First-principles data

rhombohedral Co2MgSbO6 in R3, no. 146 was studied in r²SCAN+U, where its gap slope with pressure equals 1.7 meV/GPa, its calculated gap slope with log volume equals -0.30 eV, its calculated least direct gap slope with log volume equals 0.01 eV, its log moment slope with log volume equals 0.96 and its hydrostatic bulk modulus equals 175 GPa.
orthorhombic GaBa2AsTe5 in Pnma, no. 62 was studied in r²SCAN+rVV10, where its gap slope with pressure equals -54.2 meV/GPa, its calculated gap slope with log volume equals 1.41 eV, its calculated least direct gap slope with log volume equals 1.48 eV and its hydrostatic bulk modulus equals 26.0 GPa.
Within r²SCAN+rVV10, KPbPS4 in Pnma is found to have a gap slope with pressure of -62.9 meV/GPa, a calculated gap slope with log volume of 1.47 eV, a calculated least direct gap slope with log volume of 1.43 eV and a hydrostatic bulk modulus of 23.3 GPa.
Within r²SCAN+rVV10, CsSnPS4 in Pnma is found to have a gap slope with pressure of -133 meV/GPa, a calculated gap slope with log volume of 2.64 eV, a calculated least direct gap slope with log volume of 2.79 eV and a hydrostatic bulk modulus of 19.9 GPa.
monoclinic Al2YBa3O8 in P2/c, no. 13 was studied in r2SCAN, where its gap slope with pressure equals 67.3 meV/GPa, its calculated gap slope with log volume equals -5.80 eV, its calculated least direct gap slope with log volume equals -5.67 eV, its log moment slope with log volume equals 0.14 and its hydrostatic bulk modulus equals 86.2 GPa.
Within r2SCAN, cubic AuCaSrP in F-43m, no. 216 is found to have a gap slope with pressure of -17.6 meV/GPa, a calculated gap slope with log volume of 0.94 eV and a hydrostatic bulk modulus of 53.5 GPa.
orthorhombic LiCN in Pnma, no. 62 was studied in r2SCAN, where its gap slope with pressure equals -888 meV/GPa, its calculated gap slope with log volume equals 5.04 eV, its calculated least direct gap slope with log volume equals 5.04 eV and its hydrostatic bulk modulus equals 5.7 GPa.
Within r2SCAN, K2SrCu(NO2)6 in Fmmm is found to have a gap slope with pressure of -31.0 meV/GPa, a calculated gap slope with log volume of 1.07 eV, a calculated least direct gap slope with log volume of 0.98 eV, a log moment slope with log volume of 0.00 and a hydrostatic bulk modulus of 34.6 GPa.
monoclinic C12H10Na2O6P2 in C2/c, no. 15 was studied in r²SCAN+rVV10, where its gap slope with pressure equals -87.9 meV/GPa, its calculated gap slope with log volume equals 1.69 eV, its calculated least direct gap slope with log volume equals 1.25 eV and its hydrostatic bulk modulus equals 19.3 GPa.
Within r2SCAN, triclinic WErO4Br in P-1, no. 2 (remark: 4f levels left out) is found to have a gap slope with pressure of -17.0 meV/GPa, a calculated gap slope with log volume of 1.02 eV, a calculated least direct gap slope with log volume of 1.49 eV and a hydrostatic bulk modulus of 60.3 GPa.
triclinic MoMgLa2O6 in P-1, no. 2 was studied in r²SCAN+U, where its gap slope with pressure equals -2.1 meV/GPa, its calculated gap slope with log volume equals 0.32 eV, its calculated least direct gap slope with log volume equals 0.18 eV, its log moment slope with log volume equals 0.23 and its hydrostatic bulk modulus equals 149 GPa.
Within r²SCAN+rVV10, Cu2MnGeTe4 in I-42m is found to have a gap slope with pressure of 28.6 meV/GPa, a calculated gap slope with log volume of -1.55 eV, a calculated least direct gap slope with log volume of -1.55 eV, a log moment slope with log volume of 0.14 and a hydrostatic bulk modulus of 54.0 GPa.
cubic Cr4FeCuSe4S4 in F-43m, no. 216 was studied in r2SCAN, where its gap slope with pressure equals -27.1 meV/GPa, its calculated gap slope with log volume equals 2.25 eV, its calculated least direct gap slope with log volume equals 0.86 eV, its log moment slope with log volume equals 0.52 and its hydrostatic bulk modulus equals 82.8 GPa.
tetragonal NiMg6CaO8 in P4/mmm, no. 123 was studied in r²SCAN+U, where its gap slope with pressure equals 6.3 meV/GPa, its calculated gap slope with log volume equals -1.00 eV, its log moment slope with log volume equals 0.04 and its hydrostatic bulk modulus equals 160 GPa.
monoclinic C8H6Cl2HgN4 in P2/c, no. 13 was studied in r²SCAN+rVV10, where its gap slope with pressure equals -26.3 meV/GPa, its calculated gap slope with log volume equals 0.50 eV, its calculated least direct gap slope with log volume equals 0.34 eV and its hydrostatic bulk modulus equals 19.1 GPa.
monoclinic WNiO4 in P2_1/c, no. 14 was studied in r²SCAN+U, where its gap slope with pressure equals -24.0 meV/GPa, its calculated gap slope with log volume equals 4.51 eV, its calculated least direct gap slope with log volume equals 4.41 eV, its log moment slope with log volume equals 0.12 and its hydrostatic bulk modulus equals 188 GPa. When WNiO4 (monoclinic wolframite, P2/c) is measured, the bulk modulus is 137 GPa (powder, high-pressure synchrotron XRD).
Within r²SCAN+U, hexagonal Ni3Zn2O8 in P6_3mc, no. 186 is found to have a gap slope with pressure of -2.5 meV/GPa, a calculated gap slope with log volume of 0.43 eV, a calculated least direct gap slope with log volume of -0.22 eV and a hydrostatic bulk modulus of 172 GPa.
tetragonal AuRb5O2Te in P4/mmm, no. 123 was studied in r²SCAN+rVV10, where its gap slope with pressure equals -16.7 meV/GPa, its calculated gap slope with log volume equals 0.40 eV, its calculated least direct gap slope with log volume equals 0.25 eV and its hydrostatic bulk modulus equals 23.8 GPa.
Within r²SCAN+rVV10, triclinic C2H6MnO6P2 in P-1, no. 2 is found to have a gap slope with pressure of -42.5 meV/GPa, a calculated gap slope with log volume of 2.39 eV, a calculated least direct gap slope with log volume of 0.88 eV, a log moment slope with log volume of 0.00 and a hydrostatic bulk modulus of 56.1 GPa.
cubic CsYSe2O6 in Pa-3, no. 205 was studied in r2SCAN, where its gap slope with pressure equals -41.8 meV/GPa, its calculated gap slope with log volume equals 1.55 eV, its calculated least direct gap slope with log volume equals 1.55 eV and its hydrostatic bulk modulus equals 37.1 GPa.
Within r²SCAN+U, tetragonal MoSb4O12 in I4/mmm, no. 139 is found to have a gap slope with pressure of 56.6 meV/GPa, a calculated gap slope with log volume of -9.60 eV, a calculated least direct gap slope with log volume of -9.44 eV, a log moment slope with log volume of 0.27 and a hydrostatic bulk modulus of 169 GPa.
Within r²SCAN+U, monoclinic Mn3CaO5 in P2_1/m, no. 11 is found to have a gap slope with pressure of -7.7 meV/GPa, a calculated gap slope with log volume of 1.02 eV, a calculated least direct gap slope with log volume of 0.13 eV, a log moment slope with log volume of 0.15 and a hydrostatic bulk modulus of 132 GPa.
rhombohedral Sr2NH in R-3m, no. 166 was studied in r2SCAN, where its gap slope with pressure equals -12.9 meV/GPa, its calculated gap slope with log volume equals 0.54 eV, its calculated least direct gap slope with log volume equals 0.22 eV and its hydrostatic bulk modulus equals 42.0 GPa.
triclinic Ti3Mn5Ca3Sr5O24 in P1, no. 1 was studied in r²SCAN+U, where its gap slope with pressure equals 21.2 meV/GPa, its calculated gap slope with log volume equals -3.94 eV, its calculated least direct gap slope with log volume equals -3.84 eV, its log moment slope with log volume equals 0.51 and its hydrostatic bulk modulus equals 186 GPa.